CuCoMnF6 in P21 | r2SCAN+U | density: 4.57 g/cm³ | energy above competing phases: 57 meV/atom
cancrinite-type SiO2 at 3 bar and 338 K, 10% CF4/N2 feed, P_des = 0.02 bar | PBE-D4 | working capacity: 0.519 mmol/g
La3Ni4P4O2 in I4/mmm | PBEsol+DMFT at 600 K with a fixed double counting | magnetic ions' share of the states at the poorer edge of the gap by DMFT, taken as 0 if there is no gap or a wide band sets it: 0.0 %
Ca2ScAsO6 in C2/m | DFT (r2SCAN) | net moment: 0.00 μB/atom
Sr3CaO4 in Pm-3m | rSCAN (remark: doubtful: it includes the strain energy of another functional's geometry) | energy of mixing from SrO and CaO in the Fm-3m structure: 39.03 meV/atom
Cu2HfZrSe4 in P3m1 | DFT (r2SCAN) | bulk modulus: 87 GPa
Mn3Co6Ge2As in P-3m1 | DFT (r2SCAN) | net moment: 1.33 μB/atom
ScPt2Sn in Fm-3m | r2SCAN, from the optical spectrum | plasma energy of the free electrons: 5.91 eV
cubic CaF2 | DFT (PBE) | volume: 14.0 Å³/atom; vs experiment: volume 13.50 Å³/atom (100 K, diffraction)
La5ThIn2 in P4/mmm | PBEsol with the coupling to phonons | Sommerfeld coefficient γ: 66.69 mJ/(mol K²)
CoCr3S6 in R-3 | DFT (r2SCAN) | volume: 16.4 Å³/atom
KPt4Ga2 in I4/mcm | DFT (r2SCAN) | density: 12.31 g/cm³ | cohesive energy: 4.57 eV/atom | states at Fermi level: 0.49 per eV per atom
B2 CoAl in Pm-3m, -1% uniaxial strain along [001] | EAM (force field) | energy relative to the unstrained cell: 0.673 meV/atom | uniaxial stress, positive in tension: -1.978 GPa
NaBeF3 in P212121 | hybrid DFT (HSE06) | computed least direct gap: 9.69 eV
BeSO4 in I-4 | G0W0 with the Bethe-Salpeter equation (from r2SCAN) | energy of the lowest direct exciton by G0W0 and the Bethe-Salpeter equation: 9.66 eV | computed binding energy of the exciton that the optical gap counts: 1.65 eV
Ba2ThO4 in I4/mmm | hybrid DFT (HSE06) | computed least direct gap: 4.53 eV
MnRhNiGe in F-43m, on the lattice of MnRhNiSn | DFT (PBE) | computed band gap: 0.00 eV
KAuF4 in I4/mcm, spin-restricted | DFT (r2SCAN) | volume: 17.0 Å³/atom; vs experiment: KAuF4 (I4/mcm): volume 17.01 Å³/atom (diffraction)
Al5AsO9 in Cmc21, gap: G0W0 | the Bethe-Salpeter equation (on r2SCAN's bands) | binding energy of the lowest singlet exciton by the Bethe-Salpeter equation: 1.564 eV | height of the first bright exciton above the lowest singlet: 0.000 meV | separation of the lowest singlet from the first that isn't dark: 0.000 meV | total oscillator strength of the first bright exciton: 0.89 per nm³ | best-polarised oscillator strength of the first bright exciton: 2.7 per nm³ | height of the lowest singlet exciton above the lowest triplet: 1171.9 meV
Mo in Im-3m, +4.5% shear strain between [001] and [110] | spline MEAM (force field) | energy relative to the unstrained cell: 9.793 meV/atom | shear stress: 4.441 GPa
Cu2MnGeTe4 in I-4 | DFT (r2SCAN) | density: 5.70 g/cm³ | energy above competing phases: 19 meV/atom | cohesive energy: 3.22 eV/atom
AuCN in P6mm | DFT (r2SCAN) | energy of formation: 0.36 eV/atom
Br2ClF in P21/m | hybrid DFT (HSE06) | computed least direct gap: 3.17 eV
GaAl3N4 in Pm, magnesium at the aluminum position (site 3 of 3), 1/12 substitution | DFT (PBEsol) | lattice constant a: 5.042 Å | lattice constant b: 3.145 Å | lattice constant c: 5.465 Å | mean distance from the doped site to its 4 nearest neighbours: 2.044 Å | change in volume per atom: 1.371 %